First-principles data

Crystal	Symmetry	Method	net magnetic moment μ [Bohr magnetons per atom]	measured
trigonal Mg$_3$Pd$_3$Sb$_2$Sn	P3m1, no. 156	DFT (PBEsol)	0.0	-
inverse Heusler CoFe$_2$Si	F$\bar{4}$3m, no. 216	DFT (r2SCAN)	1.3	saturation moment per atom 1.248 μB (inverse Heusler Xa (Hg2CuTi type))
trigonal Br$_3$Mg$_2$MnP	P$\bar{3}$m1, no. 164	r²SCAN+rVV10	0.0	-
tetragonal GeMn$_2$Nb	I4/mmm, no. 139	DFT (r2SCAN)	0.0	-